{"compound": "Y8GeSi3Te4", "space_group": "R-3m, No. 166", "method": "r2SCAN+rVV10", "bulk modulus [GPa]": 66}
{"compound": "Pd2Cu3In2", "space_group": "C2/m", "method": "MACE-MPA-0 (machine-learned potential)", "volume [Å³/atom]": 15.6}
{"compound": "HoMnGe", "space_group": "Pnma", "observed": "volume = 19.36 Å³/atom (diffraction)", "method": "r2SCAN", "volume [Å³/atom]": 19.5}
{"compound": "rock-salt BaSe (110)", "space_group": "Fm-3m, No. 225", "system": "outermost layer a half-occupied layer of BaSe, subsurface BaSe", "method": "r2SCAN+rVV10", "outer atoms move out from slab middle (Ba) [Å]": -0.20, "outer atoms move out from slab middle (Se) [Å]": -0.13}